First-principles data

| Compound | Symmetry | System | Functional | Remark | Result | observed |
|---|---|---|---|---|---|---|
| tetragonal Na2SiMoN4 | I-4 | - | HSE06 | - | computed lowest direct band-gap energy E_dir 3.722 eV | - |
| CaAuAs | P63mc | (11-20) surface, 6.6 Å film | PBEsol | - | computed lowest direct band-gap energy E_dir 1.290 eV | - |
| Al7P2AsSb4 | R3m | - | GW (G0W0@HSE06) | - | computed lowest direct band-gap energy E_dir 1.435 eV | - |
| tetragonal ordered Cd0.25Hg0.75Se | I-42m | - | r2SCANh+SOC | doubtful: the k-mesh, or the interpolation on it, may be too coarse | computed lowest direct band-gap energy E_dir 0.187 eV | - |
| triclinic ordered Hf0.125Ti0.875O2 | P1 | uniaxially strained by -2% along [001] | LAK | - | computed lowest direct band-gap energy E_dir 2.946 eV | - |
| rhombohedral B2PSb | R3m | uniaxially strained by -1% along [11-20] | M06-SX | - | computed lowest direct band-gap energy E_dir 1.769 eV | - |
| tetragonal CdPb4S3Se2 | I4mm | - | HSE06 | - | computed lowest direct band-gap energy E_dir 1.070 eV; orientationally averaged effective hole mass (harmonic average) 0.233 mₑ | - |
| monoclinic ordered Cd0.2Mg0.6Zn0.2S0.4Te0.6 | Cm | - | LAK | - | computed lowest direct band-gap energy E_dir 2.100 eV | - |
| orthorhombic Ga2GeO5 | Pnnm | at 10 GPa | optPBE-vdW | - | computed lowest direct band-gap energy E_dir 2.898 eV | - |
| trigonal ordered LiBa0.5Ca0.5Bi | P-3m1 | - | PBEsol | doubtful: the gap is so narrow that the bands may be crossed or inverted | computed lowest direct band-gap energy E_dir 0.561 eV | - |
| CuAu-ordered Ga0.5Al0.5As | - | biaxially strained by -1.5% in the (100) plane | DD-r2SCANH | - | computed lowest direct band-gap energy E_dir 1.892 eV | - |
| MgS | R3m | on the lattice of MgSe | DD-RSH-CAM | - | computed lowest direct band-gap energy E_dir 4.608 eV | - |
| orthorhombic GeTiO4 | Cmmm | lattice parameters set to GeSiO4 values | LDA | - | computed lowest direct band-gap energy E_dir 1.423 eV | - |
| wurtzite GaP | P63mc | +1.12% shear strain between [1-100] and [11-20] | r2SCAN | - | computed lowest direct band-gap energy E_dir 1.703 eV | GaP (P63mc): band gap = 2.19 eV (nanostructure, film, 10 K, photoluminescence excitation) |
| trigonal ZnCd2SSe2 | P3m1 | (11-20) face, 8.3-Å-thick slab | HSE06 | - | computed lowest direct band-gap energy E_dir 2.549 eV | - |
| double perovskite TaLa2NaO6 | - | - | HSE06 | - | computed lowest direct band-gap energy E_dir 5.848 eV | - |